First-principles data

[r2SCAN meta-GGA] Mg2Zn4Se3Te3 (P3m1), in the unit cell of Cd2Zn4Se3Te3: calculated direct band gap = 1.107 eV
[HSE06 hybrid DFT] cubic SrTiO3 (Pm-3m): calculated direct band gap = 3.705 eV, 50th-percentile optical transition energy = 8.627 eV; vs experiment: smallest direct gap = 3.77 eV (cubic perovskite, single crystal, 300 K, spectroscopic ellipsometry)
[Hartree-Fock] In2Al5P7 (R3m): calculated direct band gap = 8.582 eV
[CAM-B3LYP] HgZn4SeTe4 (Cm), at a pressure of 1.5 GPa: calculated direct band gap = 4.235 eV
[HLE17] InAlS3 (R3c): calculated direct band gap = 2.059 eV
[HSE12s] ZnSnO3, freestanding sheet: calculated direct band gap = 0.485 eV
[HSE06 hybrid DFT] Mg2GeO4 (Fd-3m), -1% biaxial strain in the (001) plane: calculated direct band gap = 5.328 eV; vs experiment: Mg2GeO4 (spinel, Fd-3m): optical gap = 5.1 eV (film, spectroscopic ellipsometry)
[r²SCAN+SOC] CdC4N2H4Cl2(100) slab (C2/m), thickness t = 11.5 Å: calculated direct band gap = 2.935 eV